DFT results

Compound; Symmetry; Theory; Result; measured
orthorhombic RbFeF4; No. 57; r²SCAN+U; "maximum spin moment within an atomic sphere 4.01 μ_B; relative energy of the lowest-lying non-altermagnetic spin structure (lowest altermagnet taken as zero) -0.2 meV per magnetic atom"; -
Cs2NaYbBr6; Fm-3m; r²SCAN+rVV10; maximum spin moment within an atomic sphere 0.81 μ_B; -
trigonal LiAlVF6; No. 163; r²SCAN+U; maximum spin moment within an atomic sphere 2.28 μ_B; -
CaNbWO6; Pc; r²SCAN+U; "maximum spin moment within an atomic sphere 0.39 μ_B; avg. spin splitting (VBM − 1 eV to VBM) 0.071 eV; splitting between spin-up and spin-down bands averaged over the bottom 1 eV of empty states 0.044 eV; relative energy of the lowest-lying non-altermagnetic spin structure (lowest altermagnet taken as zero) -3.3 meV per magnetic atom"; -
tetragonal Hf2FeAl; No. 123; r²SCAN; maximum spin moment within an atomic sphere 1.80 μ_B; -
triclinic AlTi2VO6; No. 1; r²SCAN+U; maximum spin moment within an atomic sphere 2.00 μ_B; -
rhombohedral CaNi2(PO4)2; No. 148; r²SCAN+U; maximum spin moment within an atomic sphere 1.72 μ_B; -
Fr2U3S8; C2/m; r²SCAN+rVV10; maximum spin moment within an atomic sphere 1.55 μ_B; -
tetragonal Sc4TaCo5; No. 123; r²SCAN; maximum spin moment within an atomic sphere 1.39 μ_B; -
orthorhombic NaCuNpTe3; No. 63; r²SCAN+rVV10; maximum spin moment within an atomic sphere 3.33 μ_B; -
orthorhombic Y2FeSn6; No. 65; r²SCAN; maximum spin moment within an atomic sphere 2.50 μ_B; -
orthorhombic Cs2MnBr4; No. 62; r²SCAN+U+rVV10; "maximum spin moment within an atomic sphere 4.38 μ_B; relative energy of the lowest-lying non-altermagnetic spin structure (lowest altermagnet taken as zero) -0.6 meV per magnetic atom"; -
Mn2IrSi; I-4m2; r²SCAN; maximum spin moment within an atomic sphere 3.48 μ_B; -
monoclinic Y2Mg2Co; No. 15; r²SCAN; maximum spin moment within an atomic sphere 1.23 μ_B; -
Ba2MgFe2B2P4O18; P-1; r²SCAN+U; maximum spin moment within an atomic sphere 3.39 μ_B; -
tetragonal Ti2V2Zn; No. 139; r²SCAN; maximum spin moment within an atomic sphere 1.12 μ_B; -
monoclinic CuCrZrS4; No. 3; r²SCAN; maximum spin moment within an atomic sphere 2.78 μ_B; -
orthorhombic CrSbO4; No. 65; r²SCAN+U; maximum spin moment within an atomic sphere 2.44 μ_B; -
ZrMnCuSi2; I-4m2; r²SCAN; maximum spin moment within an atomic sphere 2.76 μ_B; -
orthorhombic FeWO4; No. 65; r²SCAN+U; maximum spin moment within an atomic sphere 4.00 μ_B; FeWO4 (P2/c): ordered moment 4.75 μB (for Fe, 30 K, neutron powder diffraction)
monoclinic Sc2Co2Zn; No. 15; r²SCAN; "maximum spin moment within an atomic sphere 0.88 μ_B; relative energy of the lowest-lying non-altermagnetic spin structure (lowest altermagnet taken as zero) -1.0 meV per magnetic atom"; -
rhombohedral ZrW2Mn9; No. 166; r²SCAN; maximum spin moment within an atomic sphere 3.11 μ_B; -
orthorhombic Sc3Mn2RhSi3; No. 38; r²SCAN; "maximum spin moment within an atomic sphere 3.51 μ_B; relative energy of the lowest-lying non-altermagnetic spin structure (lowest altermagnet taken as zero) -35 meV per magnetic atom"; -
tetragonal CaY2Mg5; No. 139; r²SCAN; maximum spin moment within an atomic sphere 0.19 μ_B; -
rhombohedral CoFe2(PO4)3; No. 167; r²SCAN+U; "maximum spin moment within an atomic sphere 3.96 μ_B; avg. spin splitting (VBM − 1 eV to VBM) 0.015 eV; splitting between spin-up and spin-down bands averaged over the bottom 1 eV of empty states 0.015 eV"; -
tetragonal BaAg2CrS4; No. 121; r²SCAN; maximum spin moment within an atomic sphere 1.85 μ_B; -
trigonal Ni2H; No. 164; r²SCAN; maximum spin moment within an atomic sphere 0.49 μ_B; -
Ag2V3TeS6; Amm2; r²SCAN; maximum spin moment within an atomic sphere 0.73 μ_B; -
tetragonal Cr2N; No. 141; r²SCAN; "maximum spin moment within an atomic sphere 2.40 μ_B; relative energy of the lowest-lying non-altermagnetic spin structure (lowest altermagnet taken as zero) -38 meV per magnetic atom"; -
tetragonal Sc4HfAl5; No. 123; r²SCAN; maximum spin moment within an atomic sphere 0.26 μ_B; -
monoclinic CrAlSi; No. 8; r²SCAN; maximum spin moment within an atomic sphere 1.28 μ_B; -
monoclinic Sr3ZnCoO6; No. 15; r²SCAN+U; "maximum spin moment within an atomic sphere 1.01 μ_B; avg. spin splitting (VBM − 1 eV to VBM) 0.017 eV; splitting between spin-up and spin-down bands averaged over the bottom 1 eV of empty states 0.020 eV; relative energy of the lowest-lying non-altermagnetic spin structure (lowest altermagnet taken as zero) 0.0 meV per magnetic atom"; -